First-principles data

According to r2SCAN+rVV10, 2H-TaTe2 in P63/mmc has a largest atomic moment of 0.45 μB, a magnetisation of 0.00 T, a size of the spin polarisation at Fermi level of 0.00 % and a lead of parallel spins over the best other order of -12 meV per magnetic atom.
According to r2SCAN, intermetallic Pt2MnAl in No. 139 has a largest atomic moment of 4.02 μB, a magnetisation of 0.00 T, a size of the spin polarisation at Fermi level of 0.00 % and a lead of parallel spins over the best other order of -4 meV per magnetic atom.
At the HSE06 level, trirutile Ta2VO6 shows a largest atomic moment of 2.18 μB, a magnetisation of 0.00 T and a lead of parallel spins over the best other order of -7 meV per magnetic atom.
According to r2SCAN, potassium monoferrite (KFeO2) in No. 146 has a largest atomic moment of 3.55 μB, a magnetisation of 0.00 T and a lead of parallel spins over the best other order of -366 meV per magnetic atom. Experiment gives KFeO2 (Pbca) an ordered moment of 3.91 μB (for Fe, neutron powder diffraction).
According to r2SCAN+rVV10, yttrium niobium palladium selenide (YNbPd2Se5) in No. 14 (remark: the magnetic order is undecided) has a largest atomic moment of 0.32 μB, a magnetisation of 0.00 T, a size of the spin polarisation at Fermi level of 0.00 % and a lead of parallel spins over the best other order of -3 meV per magnetic atom.
At the r2SCAN+U level, inverse spinel nickel gallium oxide in No. 74 shows a largest atomic moment of 1.69 μB, a magnetisation of 0.00 T and a lead of parallel spins over the best other order of -6.2 meV per magnetic atom.
At the r2SCAN+rVV10 level, chromium antimony trisulfide (CrSbS3) in No. 148 shows a largest atomic moment of 2.68 μB, a magnetisation of 0.00 T and a lead of parallel spins over the best other order of -7.3 meV per magnetic atom. In experiments on CrSbS3 (Pnma), the ordered moment is 2.37 μB (for Cr, neutron powder diffraction).
At the r2SCAN level, copper ruthenium oxide (Cu2RuO6) in No. 2 shows a largest atomic moment of 0.39 μB and a magnetisation of 0.00 T.